formula & symmetry & theory & result & experimental value \\
\hline
Cs1 N1 O3 & Pmmn & r2SCAN & modulus of elasticity in shear 10 GPa; E-modulus 26 GPa & - \\
Ag1 Sc1 Se2 & R-3m & r2SCAN & density 4.89 g/cm³; decomposition energy ΔEd (compound minus competing phases) 57 meV/atom; cohesive energy 4.21 eV per atom & Ag1 Sc1 Se2 (orthorhombic, AgErSe2 type, P212121): density 5.33 g/cm³ (X-ray density) \\
vacancy-ordered double perovskite K2TiCl6 & - & r²SCAN+rVV10 & density 2.48 g/cm³; decomposition energy ΔEd (compound minus competing phases) -80 meV/atom; cohesive energy 3.78 eV per atom & density 2.4 g/cm³ (298 K) \\
Zr3Nb2GaAl3 & P63/mcm & r2SCAN & density 6.08 g/cm³; decomposition energy ΔEd (compound minus competing phases) 42 meV/atom; cohesive energy 5.32 eV per atom; Fermi-level density of states 0.68 per eV per atom & - \\
Br2 Nb1 Se2 & C2/m & optB86b-vdW & V/N 25.6 Å3/atom & volume 25.58 Å³/atom (293 K, diffraction) \\
C2 Cd1 O6 Zn1 & P-1 & r2SCAN & modulus of elasticity in shear 44 GPa; E-modulus 117 GPa & - \\
B2 Co4 Fe3 Mn2 & Cmmm & PBE & density 7.80 g/cm³; decomposition energy ΔEd (compound minus competing phases) 32 meV/atom; cohesive energy 5.20 eV per atom; Fermi-level density of states 0.61 per eV per atom & - \\
Cd2 Se1 Te2 Zn1 & I-4m2 & B3LYP & computed lowest direct bandgap 1.803 eV & - \\